compound & space group & system & method & remark & result & experimental value \\
\hline
YCm$_{5}$N$_{6}$ & C2/m & - & r²SCAN & - & energy above hull (E$_{hull}$) 7 meV/atom; cohesive energy (E$_{coh}$) 5.94 eV atom⁻¹; N(E$_{F}$) 0.08 per eV per atom; γ$_{band}$ 0.23 ×10⁻⁴ k_B/K per atom; ρ$_{calc}$ 12.37 g/cm³; total magnetic moment 34.98 μB per formula unit & - \\
YCo2Si2 & I4/mmm & on the lattice of YAu2Si2 & PBEsol+DMFT & - & electronic heat capacity coefficient 26.820 mJ/(mol K²) & - \\
La$_{6}$CuAs$_{2}$ & P$\bar{6}$2m & - & r2SCAN+rVV10 & - & energy above hull (E$_{hull}$) 54 meV/atom; cohesive energy (E$_{coh}$) 4.76 eV atom⁻¹; N(E$_{F}$) 0.89 per eV per atom; γ$_{band}$ 18.90 mJ/(mol K²); ρ$_{calc}$ 6.90 g/cm³ & - \\
Y$_{4}$PtInGe$_{4}$ & C2/m & - & r²SCAN & - & energy above hull (E$_{hull}$) 0.0 meV/atom; cohesive energy (E$_{coh}$) 4.98 eV atom⁻¹; N(E$_{F}$) 0.39 per eV per atom; γ$_{band}$ 9.3 mJ/(mol K²); ρ$_{calc}$ 7.29 g/cm³; formation enthalpy with spin-orbit coupling -0.968 eV atom⁻¹ & - \\
86.4HfO$_{2}$–10.8Al$_{2}$O$_{3}$–2.8Nb$_{2}$O$_{5}$ glass (mol%) & - & - & r2SCAN+rVV10 & a learned potential made the glass & vibrational entropy at 300 K 2.30 k_B per atom; zero point energy E$_{ZP}$ 71.5 meV/atom & - \\
NbB$_{2}$ & P6$_{3}$/mmc & lattice parameters set to WB$_{2}$ values & PBEsol+DMFT & - & electronic heat capacity coefficient 0.831 mJ/(mol K²) & NbB2 (P6/mmm): Sommerfeld coefficient = 2.22 mJ/(mol K²) (roughly, below 10 K, by relaxation calorimetry, on a polycrystal) \\
Mn$_{3}$SiO$_{4}$F$_{2}$ & Pnma & - & r2SCAN+U & - & vibrational entropy at 50 K 12 J/(mol K); vibrational entropy at 100 K 51 J/(mol K); vibrational entropy at 200 K 136 J/(mol K); vibrational entropy at 298 K 207 J/(mol K); vibrational entropy at 600 K 356 J/(mol K); vibrational entropy at 1000 K 477 J/(mol K) & - \\
Fe$_{6}$WO$_{12}$ & R$\bar{3}$ & - & harmonic phonons (r2SCAN, with PBEsol+U's Born charges) & - & upper edge divided by lower edge of the lowest-frequency gap in the r2SCAN phonon spectrum (set to 1 without a gap) 1.17; zero-point energy (r2SCAN) 65.8 meV/atom; phonon entropy at 298 K calculated with r2SCAN 353 J/(mol K); harmonic vibrational heat capacity at 298 K calculated with r2SCAN 367 J/(mol K); harmonic ρc_v(298 K) from r2SCAN 3.13 MJ/(m³·K) & - \\